Calculated properties

Calculations on amorphous Zn66In29Si5 oxide with r2SCAN+rVV10 (remark: a learned potential made the glass; this method failed its lab check; its conductivities tend to be low) yield an Allen–Feldman thermal conductivity κ_AF at T = 100 K of 0.441 W m-1 K-1, an Allen–Feldman thermal conductivity κ_AF at T = 150 K of 0.561 W m-1 K-1, an Allen–Feldman thermal conductivity κ_AF at T = 200 K of 0.641 W m-1 K-1, an Allen–Feldman thermal conductivity κ_AF at T = 250 K of 0.694 W m-1 K-1, an Allen–Feldman thermal conductivity κ_AF at T = 400 K of 0.773 W m-1 K-1 and an Allen–Feldman thermal conductivity κ_AF at T = 500 K of 0.796 W m-1 K-1.
Calculations on C₂₆H₁₂Br₄FeO₂S₁₂ (C2/c, #15) (+2% biaxial strain in the (001) plane) with HSE06+D3(BJ) yield a theoretical electronic band gap of 0.0 eV.
With PBEsol+D3(BJ)-ATM, we obtain for tetradymite-type Sb₂SeTe₂ (at 3 GPa) a mean atomic volume of 27 A^3/atom. As measured, Sb2SeTe2 (R-3m) at ambient pressure has a volume of 30.32 Å³/atom (302 K, diffraction).
With r2SCAN+rVV10, we obtain for Ba₄P₂O (I4/mmm, #139) a number of 5p electrons per barium atom in filled states of 5.9, an occupied Ba 5p band centre relative to the VBM of -13.07 eV, a number of 3p electrons per phosphorus atom in filled states of 4.8, an occupied P 3p band centre relative to the VBM of -0.82 eV, a number of 2p electrons per oxygen atom in filled states of 5.3 and an occupied O 2p band centre relative to the VBM of -2.76 eV.
Calculations on GdSn₂ (Cmcm, #63) with r²SCAN yield a mean atomic volume of 27 A^3/atom.
With r2SCAN+U, we obtain for Ra₂CrF₆ (Cmce, #64) a mean Bader basin volume V_Bader of Ra of 26.9 Å³, a mean Bader basin volume V_Bader of Cr of 10.5 Å³ and a mean Bader basin volume V_Bader of F of 14.4 Å³.
With r²SCAN, we obtain for Zn2Ge2AsP3 (C2) a C46 of 0.1 GPa.
With r2SCAN with spin–orbit coupling, we obtain for ZnSnSbAs (Cc) (remark: The undoped crystal's own electrons and holes change the coefficient by 10 μV/K or more up to 10¹⁸ per cm³ at 300 K, up to 10¹⁹ at 600 K and up to 10¹⁹ at 900 K, and the second set's often at heavier doping and lower temperature too. Those values, of which some even have their sign reversed, hang on the gap, and on giving electrons and holes the same relaxation time. r2SCAN usually makes a gap too narrow. HSE06 gives these bands a gap of 0.45 eV) an undoped thermopower S at 300 K with relaxation time inversely proportional to the DOS of -170 μV K⁻¹, an undoped thermopower S at 600 K with relaxation time inversely proportional to the DOS of -89 μV K⁻¹ and an undoped thermopower S at 900 K with relaxation time inversely proportional to the DOS of -66 μV K⁻¹.
Calculations on FePd₂ (P3̄m1, #164) with r2SCAN with spin–orbit coupling yield a Pd orbital moment for magnetization along the c axis of 0.030 Bohr magnetons.
With r2SCAN with HSE06 band edges, we obtain for a Ga vacancy in AgZn₂GaSe₄ (I4̄2m, #121) (remark: further charges may be stable) a zero-phonon line energy E_ZPL for capture of an electron by the defect with charge 0 of 1.23 eV, a d_FC (electron capture, initial charge state 0) of 1.61 eV, an average phonon energy for electron capture in charge state 0 of 18 meV, a lower-bound Huang-Rhys factor for capture of an electron by the defect with charge 0 of 89.5 and a classical barrier for nonradiative electron capture in the 0 charge state of 0.02 eV.
With PBEsol+DMFT at 600 K with a fixed double counting, we obtain for Sc₂TiRh₅B₂ (P4/mbm, #127) a magnetic-ion character at the poorer band edge in DMFT, set to 0 if gapless or if a wide band determines the gap of 0.00 %.
Calculations on Cs₂RbK₂ReO₆ (C2/m, #12) with r²SCAN yield a hole effective mass at 7° from [101] of 4.4 m_0, a hole effective mass at 9° from [101̄] of 11 m_0 and a m_h* (∥ b) of 42 m_0.